| crystal | symmetry | system | method | result | experimental value |
|---|---|---|---|---|---|
| WMo$_{3}$Ru$_{4}$ | No. 187 | - | DFT (PBEsol) | lowest ω$_{opt}$(Γ) (< 0 if imaginary) 54.22 cm^-1 | - |
| Mg2SeTe | R-3m | at 1 GPa | r2SCAN meta-GGA | lowest ω$_{opt}$(Γ) (< 0 if imaginary) 82.74 cm^-1 | - |
| wakefieldite (yttrium orthovanadate) | - | +1.5% uniaxial strain parallel to [001] | r2SCAN meta-GGA | lowest ω$_{opt}$(Γ) (< 0 if imaginary) 96.12 cm^-1; directionally averaged lattice thermal conductivity κ$_{L}$ at 300 K 7.494 W m-1 K-1; 300 K lattice thermal conductivity (LTC) transverse to the c axis 6.701 W m-1 K-1; lattice thermal conductivity in the c direction at 300 K 9.078 W m-1 K-1; mean κ$_{lat}$ of the monoisotopic crystal at T = 300 K 7.503 W m-1 K-1 | YVO4 (I41/amd): thermal conductivity 7 W/(m K) (single crystal, along a, undoped, approximate literature average), thermal conductivity 9.5 W/(m K) (single crystal, along c, undoped, approximate literature average); unstrained YVO4 (I41/amd): thermal conductivity 8.9 W/(m K) (in the basal plane, 295 K, quasi-one-dimensional flash method) |
| Ga3Al2As4Sb | R3m | - | GFN1-xTB (tight binding) | lowest ω$_{opt}$(Γ) (< 0 if imaginary) 22.29 cm^-1 | - |
| Ti$_{3}$NiN | No. 63 | - | PET-OMat-S (machine-learned potential) | lowest ω$_{opt}$(Γ) (< 0 if imaginary) 127.0 cm^-1 | - |
| AuAgBaF6 | C2, No. 5 | +2.25% shear strain between [001] and [010] | HSE06 hybrid DFT | lowest ω$_{opt}$(Γ) (< 0 if imaginary) 32.57 cm^-1 | - |
| YTi2InC | P4/mmm | - | HSE06 hybrid DFT | lowest ω$_{opt}$(Γ) (< 0 if imaginary) 80.62 cm^-1 | - |
| Zr$_{4}$CSb$_{2}$P | No. 164 | - | DFT (PBEsol) | lowest ω$_{opt}$(Γ) (< 0 if imaginary) 88.87 cm^-1; 300 K lattice-scattering resistivity in the basal plane 55.08 μΩ cm; 300 K lattice-scattering resistivity along c 40.27 μΩ cm; EPC constant λ 0.489; mean free path of electrons at 300 K 4.378 nm | - |
| Ba2ZrHfO6 | P4/mmm | - | DFT (PBEsol) | lowest ω$_{opt}$(Γ) (< 0 if imaginary) 80.20 cm^-1 | - |
| YLaInSn | F-43m | - | PET-OMat-S (machine-learned potential) | lowest ω$_{opt}$(Γ) (< 0 if imaginary) 100.8 cm^-1 | - |
| n = 2 Ruddlesden–Popper Sr$_{3}$Ti$_{2}$O$_{7}$ | - | (001) biaxial strain, ε = +1.6% | r²SCAN+D3(BJ)-ATM | lowest ω$_{opt}$(Γ) (< 0 if imaginary) -87.06 cm^-1; orientationally averaged electronic relative permittivity ε$_{r}$,∞ 4.890; zero-frequency electronic refractive index (directional average) 2.211; birefringence n$_{∥}$ − n$_{⊥}$ relative to the optic axis -0.028 | unstrained Sr3Ti2O7 (I4/mmm): electronic permittivity 4.7 (powder, infrared reflectivity fit) |
| Au$_{3}$Rh | No. 221 | - | PET-OMat-S (machine-learned potential) | lowest ω$_{opt}$(Γ) (< 0 if imaginary) 86.96 cm^-1 | - |
| La$_{2}$Ru$_{2}$GeSi | No. 99 | - | DFT (PBEsol) | lowest ω$_{opt}$(Γ) (< 0 if imaginary) 95.84 cm^-1 | - |
| antiperovskite La$_{3}$InO | No. 221 | - | MACE-MPA-0 (machine-learned potential) | lowest ω$_{opt}$(Γ) (< 0 if imaginary) 64.56 cm^-1 | - |
| Hf$_{3}$CO$_{2}$ | No. 71 | (001) biaxial strain, ε = +1% | r2SCAN meta-GGA | lowest ω$_{opt}$(Γ) (< 0 if imaginary) 67.20 cm^-1 | - |
| Ca$_{3}$Zn | No. 62 | - | DFT (PBEsol) | lowest ω$_{opt}$(Γ) (< 0 if imaginary) 46.10 cm^-1 | - |
| Cr$_{3}$Pt | No. 221 | - | r2SCAN meta-GGA | lowest ω$_{opt}$(Γ) (< 0 if imaginary) 140.0 cm^-1 | - |
| TaPd$_{5}$ | No. 65 | +2.4% biaxial strain parallel to (010), zero out-of-plane strain | DFT (PBEsol) | lowest ω$_{opt}$(Γ) (< 0 if imaginary) 88.95 cm^-1 | - |
| Mn$_{2}$P (dimanganese phosphide) | No. 140 | - | DFT-LDA | lowest ω$_{opt}$(Γ) (< 0 if imaginary) 204.5 cm^-1 | - |
| K$_{2}$CdSnS$_{4}$ | No. 5 | +1.6% uniaxial strain parallel to [010] | r²SCAN+D3(BJ)-ATM | lowest ω$_{opt}$(Γ) (< 0 if imaginary) 59.67 cm^-1; orientationally averaged electronic relative permittivity ε$_{r}$,∞ 4.245; zero-frequency electronic refractive index (directional average) 2.060 | - |
| CdBe$_{2}$S$_{2}$Se | No. 44 | +0.8% uniaxial strain parallel to [100] | r2SCAN meta-GGA | lowest ω$_{opt}$(Γ) (< 0 if imaginary) 86.87 cm^-1; orientationally averaged electronic relative permittivity ε$_{r}$,∞ 5.557; zero-frequency electronic refractive index (directional average) 2.357 | - |
| BaCuZnIn | No. 160 | - | PET-OMAD-S (machine-learned potential) | lowest ω$_{opt}$(Γ) (< 0 if imaginary) 57.97 cm^-1 | - |
| HfTiTe$_{4}$ | No. 10 | at a pressure of 4.5 GPa | r²SCAN+D3(BJ) | lowest ω$_{opt}$(Γ) (< 0 if imaginary) 84.33 cm^-1 | - |
| Ba$_{6}$S$_{5}$Te | No. 12 | shear strain of +2.25% between the [001] and [010] directions | DFT (PBEsol) | lowest ω$_{opt}$(Γ) (< 0 if imaginary) 61.33 cm^-1; orientationally averaged electronic relative permittivity ε$_{r}$,∞ 5.264; zero-frequency electronic refractive index (directional average) 2.294 | - |
| CdMg$_{3}$Te$_{4}$ | No. 25 | - | r2SCAN meta-GGA | lowest ω$_{opt}$(Γ) (< 0 if imaginary) 38.29 cm^-1; orientationally averaged electronic relative permittivity ε$_{r}$,∞ 5.471; zero-frequency electronic refractive index (directional average) 2.339 | - |
| Pt$_{3}$Co$_{4}$Ge$_{4}$ | No. 156 | - | PET-OMat-S (machine-learned potential) | lowest ω$_{opt}$(Γ) (< 0 if imaginary) 40.80 cm^-1 | - |
| B2 PdCu | - | (111) biaxial strain, ε = -0.5% | HSE06 hybrid DFT | lowest ω$_{opt}$(Γ) (< 0 if imaginary) 205.7 cm^-1 | - |
| PbC$_{2}$Si$_{5}$ | No. 8 | - | r2SCAN meta-GGA | lowest ω$_{opt}$(Γ) (< 0 if imaginary) 57.36 cm^-1 | - |
| Sc5In4Ga | P4/mmm | - | DFT (PBEsol) | lowest ω$_{opt}$(Γ) (< 0 if imaginary) 48.05 cm^-1 | - |
| Y$_{3}$AgAl$_{5}$ | No. 189 | - | PET-MAD-S 1.6 (machine-learned potential) | lowest ω$_{opt}$(Γ) (< 0 if imaginary) 95.41 cm^-1 | - |
| BaCu$_{2}$O$_{2}$ | No. 141 | shear strain of +4.5% between the [001] and [100] directions | r²SCAN+D3(BJ) | lowest ω$_{opt}$(Γ) (< 0 if imaginary) 48.23 cm^-1; orientationally averaged electronic relative permittivity ε$_{r}$,∞ 5.612; zero-frequency electronic refractive index (directional average) 2.369 | - |
| CuAl | No. 221 | (001) biaxial strain, ε = +1.6% | HSE06 hybrid DFT | lowest ω$_{opt}$(Γ) (< 0 if imaginary) 238.2 cm^-1 | - |